DFT results

TiHTeI in R3m, no. 160 by r2SCAN+rVV10 -> theoretical bandgap 1.0 eV
cotunnite-type SnCl2 in Pnma, on the r2SCAN+rVV10 structure by PBEsol with ACBN0's U's -> theoretical bandgap 3.8 eV [experiment: band gap 3.9 eV]
Ir2NiSc in P4/mmm, no. 123 by r2SCAN -> theoretical bandgap 0.0 eV
HgAu2SiSSe3 in Cm, no. 8 by revM11 -> theoretical bandgap 5.8 eV
rutile magnesium difluoride in P42/mnm, no. 136 by HSE06+D3 -> theoretical bandgap 9.6 eV [experiment: band gap 12.0 eV]
K8Ba8BiNb7S32 in Pm by HSEsol -> theoretical bandgap 2.2 eV
ScAuO2 in R-3m, no. 166 by GW (G0W0 from PBE) -> theoretical bandgap 3.1 eV
ZnMn2O4 (zinc manganese oxide) in Fddd, no. 70 by HSE06 -> theoretical bandgap 2.9 eV [experiment: ZnMn2O4 (spinel, I41/amd): band gap 1.7 eV (p-type)]
GeS2 (germanium disulphide) in P42/nmc, no. 137 by GW (G0W0 from HSE06) -> theoretical bandgap 3.1 eV [experiment: GeS2 (phase not stated): band gap 3.4 eV]
PuNpTl2S4 in P2/m, no. 10 by HSE06 -> theoretical bandgap 1.8 eV
Am(NO3)(SO4)·3H2O in P21/m, no. 11 by HSE06 -> theoretical bandgap 3.5 eV
TlAgS2 in P-4m2, no. 115 by CAM-B3LYP -> theoretical bandgap 3.0 eV [experiment: TlAgS2 (phase not stated): band gap 1.1 eV]
Ruddlesden-Popper distrontium titanate in I4/mmm, no. 139 by PBE0 -> theoretical bandgap 4.3 eV [experiment: band gap 3.52 eV (powder, 295 K, diffuse reflectance)]
Ba3BPO3 in P63/mmc, no. 194 by HSE06 -> theoretical bandgap 2.3 eV
Mn4Co4GeSi3 in Pm by r2SCAN -> theoretical bandgap 0.0 eV
δ-SnAu in P63/mmc, no. 194, under uniaxial strain of +3% in the [1-100] direction by HISS -> theoretical bandgap 0.0 eV [experiment: unstrained SnAu (B8_1, P63/mmc): band gap 0 eV (a metal, no gap)]
In2TiY2 in Immm, no. 71, lattice fixed to that of Y2ScIn2 by AM05 -> theoretical bandgap 0.0 eV
Ga2ZnCl6 in C2/c, no. 15 by r2SCAN+rVV10 -> theoretical bandgap 3.9 eV
In3GaSe2S2 in R3m by HSE06+D3(BJ) -> theoretical bandgap 1.5 eV
Pu2AgTl3Se6 in C2/m, no. 12 by r2SCAN+rVV10 -> theoretical bandgap 0.3 eV
BiSbAlS4Br in Cm, no. 8, -2.4% (001) biaxial strain, out-of-plane dimension fixed by r2SCAN+D3(BJ) -> theoretical bandgap 1.8 eV
K2Se (dipotassium selenide) in Pnma, no. 62 by r2SCAN+D4 -> theoretical bandgap 2.6 eV
CoIrO3 in P63/mmc by r2SCAN+U -> theoretical bandgap 0.0 eV
SnRb2Te4 in P21/c, no. 14 by r2SCAN+rVV10 -> theoretical bandgap 1.3 eV
SrRuO3 (monostrontium ruthenate) in R-3c, no. 167 by HSE06 -> theoretical bandgap 0.0 eV [experiment: SrRuO3 (Pnma): band gap 0 eV (a metal, no gap)]
Si2Sb2TeSe5 in P1, no. 1 by M06-SX -> theoretical bandgap 1.3 eV
Ag3VO4 (silver orthovanadate) in P-43n, no. 218 by HSE06 -> theoretical bandgap 2.1 eV
PdCo4Zr in F-43m, no. 216 by HSE06 -> theoretical bandgap 0.0 eV
CoSr2O3H in Immm, no. 71 by rVV10+U -> theoretical bandgap 0.0 eV
Bi2Cr3O12 in C2/c by HSE06 -> theoretical bandgap 2.4 eV
Mg4IrPdLa2 in Amm2, no. 38 by optB88-vdW -> theoretical bandgap 0.0 eV
HfTa2Ge2 in P4/mbm, -1% uniaxial strain along [110] by HSE06 -> theoretical bandgap 0.0 eV